We ran r²SCAN+rVV10 on GaInCuAgTe4 (space group I-4) and found that its E_form is -0.32 eV/atom.

When AlZr (space group P4/mmm) is calculated with HSE06 (remark: doubtful: it includes the strain energy of another functional's geometry), the E_form is -0.50 eV/atom. In experiments on AlZr (Cmcm), the formation enthalpy is -106 kJ/mol (Knudsen effusion).

We ran r2SCAN on Cr5HfP3 (space group P2_1/m) and found that its electric field gradient (EFG) Vzz at hafnium nuclei is -11.5 ×10²¹ V/m², its quadrupole asymmetry parameter for hafnium is 0.15, its absolute value of the nuclear quadrupole coupling constant of hafnium is 939 MHz and its highest-frequency Hf NQR line is 201 MHz.

When PdNiLiF6 (space group P4_2nm) is calculated with HSE06, the calculated band-gap energy is 2.63 eV.

When Cu3SF8 (space group C222) is calculated with PBEsol, the volume per atom is 13.6 Å³/atom.

We ran r²SCAN+rVV10 on Sb4O5Br2 (space group P21/c) and found that its net magnetization is 0.00 μB per atom.

We ran r2SCAN on HoNd2Li3S6 (space group C2/m) and found that its shortest Li–S bond length is 2.67 angstrom, its shortest Ho–S bond length is 2.73 angstrom and its shortest Nd–S bond length is 2.83 angstrom.

We ran r²SCAN+U on VC2O6 (space group P2_1/c) (calculated at 300 K) and found that its lattice thermal conductivity is 3.8 W/m·K, its lattice thermal conductivity without isotope scattering is 3.8 W/m·K, its lattice thermal conductivity κL for 100 nm grains is 3.2 W/m·K, its phonon thermal diffusivity Dph is 1.7 mm²/s, its volumetric specific heat at constant volume is 2.21 MJ/(m³ K) and its heat-capacity-weighted anharmonic linewidth (% of frequency) is 2.8.

We ran r2SCAN on TlAlIrO6 (space group P-31c) and found that its magnitude of ms(Ir) with SOC is 0.92 μ_B and its magnitude of ms(O) with SOC is 0.14 μ_B.

When amorphous Nb44Si34Ti22 oxide is calculated with r2SCAN (remark: a learned potential made the glass), the total dielectric constant (electronic + ionic) is 14.313.

When wolframite-type NbGaO4 is calculated with LDA (remark: doubtful), the direction-averaged hole mass mh (harmonic mean) is 2.120 m_e.

We ran r²SCAN+U on Ni2YbF8 (space group C2) and found that its shortest Ni–F bond length is 1.81 angstrom and its shortest Yb–F bond length is 2.09 angstrom.

We ran r2SCAN on CoZrGe (space group P4/nmm) and found that its wavenumber of the lowest-lying optical phonon at the Brillouin zone centre (negative if imaginary) is 121.4 1/cm.

When SnYTe (space group P4/nmm) is calculated with r²SCAN+rVV10, the tellurium 5p occupation number per atom is 4.5 and the centroid of the occupied Te 5p PDOS (EF = 0) is -2.66 eV.

We ran r2SCAN on Pd4MoW (space group P4/mmm) and found that its shear modulus G is 94.1 GPa, its Young's modulus is 247 GPa, its Poisson ratio (ν) is 0.31, its theoretical density is 13 g/cm3, its bulk modulus B is 222 GPa and its A^U is 0.80.

We ran r2SCAN on TaBa2O4 (space group I4/mmm) and found that its rms atomic displacement of barium per Cartesian direction at 0 K is 0.036 angstrom, its rms atomic displacement of tantalum per Cartesian direction at 0 K is 0.026 angstrom and its rms atomic displacement of oxygen per Cartesian direction at 0 K is 0.059 angstrom.